1. Nb1 O4 Y1 [P2/c]: LDA calculated band-gap energy 3.34 eV [experimental value: Nb1 O4 Y1 (monoclinic fergusonite, C2/c): band gap 4.55 eV (powder, UV-vis diffuse reflectance)]
2. Ba1 Ge1 P2 Se6 [P21]: HSE06 calculated band-gap energy 2.82 eV
3. Au2 K3 Li1 P2 [C2/m]: HSE06 calculated band-gap energy 1.31 eV
4. antifluorite Rb2S: HSE06@PBE calculated band-gap energy 3.00 eV
5. KAgTe [P63/mmc]: HSE06 calculated band-gap energy 1.42 eV
6. La1 O3 Y1 [P3m1], 1.5 GPa: PBE0 calculated band-gap energy 6.35 eV
7. Cl1 H1 O1 Sn1 [C2/m]: r²SCAN+rVV10 calculated band-gap energy 2.74 eV
8. P2 Ru3 Y1 [P6/mmm]: r²SCAN calculated band-gap energy 0.00 eV
9. F2 K1 [I4/mmm]: G0W0 with spin-orbit coupling calculated band-gap energy 4.38 eV
10. Au1 Br6 Cu1 Rb2 [C2/m]: HSEsol calculated band-gap energy 1.32 eV
11. Ba1 O2 S1 Ti1 [Pm], -1.6% [010] uniaxial strain: r²SCAN calculated band-gap energy 2.03 eV
12. B3 Ta1 W1 [Cmcm]: GGA-PBE calculated band-gap energy 0.00 eV
13. ilmenite-type LiNbO3: GW (G0W0 from PBE) calculated band-gap energy 5.74 eV [experimental value: LiNbO3 (R3c): optical gap 3.81 eV (powder, direct allowed Tauc fit, UV-Visible Tauc plot)]
14. Ga1 In1 P2 [P3m1], +1.2% [0001] uniaxial strain: WC calculated band-gap energy 0.54 eV [experimental value: unstrained Ga0.5In0.5P (alloy, F-43m): band gap 1.9 eV (298 K, direct, random alloy (disordered Ga/In))]
15. Ba1 F4 Sr1 [P4/mmm]: r²SCAN calculated band-gap energy 7.14 eV
16. Ag1 Al1 P2 Se6 [P-31c], start: r²SCAN: GW (G0W0 from r²SCAN) calculated band-gap energy 2.25 eV [experimental value: Ag1 Al1 P2 Se6 (monoclinic): band gap 2.42 eV]
17. P1 S3 Tl1 Zn3 [R3m]: HSE06 calculated band-gap energy 1.69 eV
18. As6 O25 Si4 Sn1 [R-3]: DD-r²SCANH with spin-orbit coupling calculated band-gap energy 7.80 eV
19. Bi7Ni2Fe3O18 [P3]: r²SCAN+U calculated band-gap energy 1.63 eV
20. F3 Hg1 Ni1 [Pm-3m]: HSE06 calculated band-gap energy 0.00 eV
21. Be2 H6 Mg1 [F222]: r²SCANh calculated band-gap energy 5.98 eV
22. O3 S6 Se1 W2 [Cmmm]: HSE06 calculated band-gap energy 0.00 eV
23. F7 K1 Lu2 [Cmmm]: HSE06 calculated band-gap energy 8.59 eV
24. Ir1 Sb1 Te1 [P213]: HSE06 calculated band-gap energy 1.23 eV
25. Cl2 Ge1 I1 [C2/m]: HSE06 calculated band-gap energy 3.13 eV
26. O2 S2 Y2 Zr1 [P63/mmc]: r²SCAN calculated band-gap energy 0.50 eV
27. V2SiO4 [Pnma]: r²SCAN+U calculated band-gap energy 2.14 eV
28. Ag1 S1 Te1 [P213]: r²SCAN calculated band-gap energy 0.00 eV
29. Ni1 Pt1 Si2(0 1 0) slab [Pmc21], slab thickness = 11.6 Å: GGA-PBE calculated band-gap energy 0.00 eV
30. Eu1 N2 Ti1 [R-3m]: r²SCAN calculated band-gap energy 0.00 eV
31. PbSi6C5Ge2 [R3m]: GGA-PBE calculated band-gap energy 0.00 eV
32. antifluorite Li2S [Fm-3m]: HSE06@PBE calculated band-gap energy 4.32 eV